DFT results

Within PBEsol+DMFT, LaTi2Ga2 (I4/mmm) (lattice fixed to that of LaSc2Ga2) is found to have a γ of 34.450 mJ/(mol K²).
Within PBEsol+DMFT, FeCo2Ni2 (R3m) ((0001)-plane biaxial strain: +0.75%) is found to have a γ of 75.30 mJ/(mol K²).
Within PBEsol+DMFT, LuCoGa5 (P4/mmm) (-1.6% uniaxial strain along [110]) is found to have a γ of 4.648 mJ/(mol K²). When LuCoGa5 (P4/mmm) is measured, the Sommerfeld coefficient is 5.999 mJ/(mol K²) (roughly, on a single crystal).
Within PBEsol+DMFT, NbSn2 (P6422) is found to have a γ of 6.093 mJ/(mol K²).
Ag4Co (Ibam) (+0.75% uniaxial strain along [100]) was studied in PBEsol+DMFT, where its γ equals 100.20 mJ/(mol K²).
LuScMn2Fe2C4 (C2) was studied in PBEsol+DMFT, where its γ equals 14.31 mJ/(mol K²).
TaRhCoZn (F-43m) ((110)-plane biaxial strain: +1.2%) was studied in PBEsol+DMFT, where its γ equals 13.392 mJ/(mol K²).
TaRh2Al (I4/mmm) was studied in PBEsol+DMFT, where its γ equals 3.808 mJ/(mol K²).
Within PBEsol+DMFT, ZrTiAs2Se2 (C2/m) is found to have a γ of 1.830 mJ/(mol K²).
Within PBEsol+DMFT, TiWPt2Al4 (Pmm2) is found to have a γ of 10.128 mJ/(mol K²).
Mn6N (P-31m) ((0001)-plane biaxial strain: +1.6%) was studied in PBEsol+DMFT, where its γ equals 30.744 mJ/(mol K²).
Within PBEsol+DMFT, RuCo2Ni3Al6 (Pmm2) is found to have a γ of 18.54 mJ/(mol K²).